Simulation summary

When rock-salt ytterbium(II) oxide is calculated with HSE06, the calculated band gap is 0.63 eV. Measurements on YbO (Fm-3m) find a band gap of 0.25 eV (film, optical absorption). When the Sr$_{2}$Pd (100) surface in I4/mcm (3.7 Å film) is calculated with r2SCAN, the calculated band gap is 0.00 eV. We ran r2SCAN+SOC on Hf2CN4 in P-3m1 and found that its calculated band gap is 2.79 eV. We ran HISS on Nb$_{3}$Ru$_{4}$Ir in I4/mmm and found that its calculated band gap is 0.00 eV.